Calculated properties

According to r2SCAN+rVV10, LiKMoSe4 (I-4, no. 82) has a formation enthalpy of -0.75 eV per atom.
At the r2SCAN meta-GGA level, CuHgPu2O8 (Pm, no. 6) shows a formation enthalpy of -1.91 eV per atom.
According to WC, Li2InGaTe4 (I-4, no. 82) (remark: doubtful: it includes the strain energy of another functional's geometry) has a formation enthalpy of -0.57 eV per atom.
At the r2SCAN+rVV10 level, zinc-blende AlP (F-43m, no. 216) shows a formation enthalpy of -0.73 eV per atom. When it is measured, the formation enthalpy is -164.4 kJ/mol (cubic, 298 K).
At the LAK level, SnZnSSe (P3m1, no. 156) (remark: doubtful: it includes the strain energy of another functional's geometry) shows a formation enthalpy of -0.59 eV per atom.
At the r2SCAN meta-GGA level, Sn5Se7 (P-3m1, no. 164) (remark: doubtful: it includes the strain energy of another functional's geometry) shows a formation enthalpy of -0.41 eV per atom.
According to r2SCAN meta-GGA, Co2NiRh3 (Cmmm, no. 65) has a formation enthalpy of 0.02 eV per atom.
According to DFT-LDA, LaIrSn3 (I4mm, no. 107) has a formation enthalpy of -0.61 eV per atom.
At the r2SCAN meta-GGA level, SrRh4Sb12 (Im-3, no. 204) shows a formation enthalpy of -0.50 eV per atom.
At the r2SCAN+rVV10 level, Sb4S3 (R-3m, no. 166) shows a formation enthalpy of -0.15 eV per atom.
At the optB86b-vdW level, CsCl-type TlI (Pm-3m) shows a formation enthalpy of -0.63 eV per atom. When TlI (Cmcm) is measured, the formation enthalpy is -29.7 kcal/mol, or -0.644 eV/atom (298 K).
According to PET-OMAD-S (machine-learned potential), V4InC2As (P-6m2, no. 187) has a formation enthalpy of -0.53 eV per atom.
At the r2SCAN+rVV10 level, CsRbCuP (P2_1/m, no. 11) shows a formation enthalpy of -0.41 eV per atom.
According to r2SCAN meta-GGA, Cr2FeAl (F-43m, no. 216) (remark: doubtful) has a formation enthalpy of 0.01 eV per atom.
According to r2SCAN meta-GGA, Th6MnHg2 (P-62m, no. 189) has a formation enthalpy of -0.10 eV per atom.
At the r2SCAN+D3(BJ) level, C4H9As7 (P2_1/m, no. 11) (remark: doubtful: it includes the strain energy of another functional's geometry) shows a formation enthalpy of 0.27 eV per atom.
According to MACE-MPA-0 (machine-learned potential), Ti3C2O (C2/m, no. 12) has a formation enthalpy of -1.56 eV per atom.
At the DFT (PBE) level, mohite (Cu2SnS3) shows a formation enthalpy of -0.33 eV per atom. Experimentally, it has a formation enthalpy of -264 kJ/mol (from its formation enthalpy from sulphides).
At the r2SCAN meta-GGA level, orthorhombic perovskite BaTiO3 shows a formation enthalpy of -3.41 eV per atom. As measured, BaTiO3 (P4mm) has a formation enthalpy of -1647 kJ/mol (298 K).
According to MACE-MPA-0 (machine-learned potential), Cu2SiGeAs2S2 (R3m, no. 160) (superlattice, 2/2 stacking) has a formation enthalpy of -0.26 eV per atom.
At the r2SCAN meta-GGA level, MnAu5Al (P4/mmm) shows a formation enthalpy of -0.25 eV per atom.
According to r2SCAN meta-GGA, Pr4Ga3Ge (Pmm2, no. 25) has a formation enthalpy of -0.77 eV per atom.
According to HSE06 hybrid DFT, ZnAlSbTe (Pmn2_1, no. 31) has a formation enthalpy of -0.44 eV per atom.
According to r2SCAN+rVV10, CsVSe2S (P-1) has a formation enthalpy of -1.12 eV per atom.